Computed values

| crystal | symmetry | method | result | expt. |
|---|---|---|---|---|
| AgAlTe2 | I-42d | r2SCAN+rVV10 | one-dimensional rms displacement of Ag atoms at 0 K 0.053 angstrom; one-dimensional rms displacement of Al atoms at 0 K 0.055 angstrom; one-dimensional rms displacement of Te atoms at 0 K 0.042 angstrom | - |
| BaGe2P2 | P42mc | the learned potential PET-MAD, at its own relaxed structure and not DFT's | MLIP-relaxed volume 25.07 Å3/atom; MLIP formation energy (MLIP-relaxed structures) -0.639 eV atom⁻¹; ΔE_MLIP vs. competing phases (all phases MLIP-relaxed) -14 meV atom⁻¹ | volume 24.66 Å³/atom (diffraction) |
| BF6In3 | Cmcm | r2SCAN + spin-orbit coupling | spin splitting of the valence band 0.00 meV; valence-band spin-splitting coefficient α 0.00 eV Å; SOC-induced conduction-band spin splitting 0.00 meV; conduction band spin splitting parameter αc 0.00 eV Å | - |
| BBaFO3Zn | P-6 | r2SCAN+rVV10 | density 4.95 g cm⁻³; formation energy ΔEcp relative to the most competing phases 8 meV atom⁻¹; cohesive energy Ec 5.66 eV atom⁻¹ | - |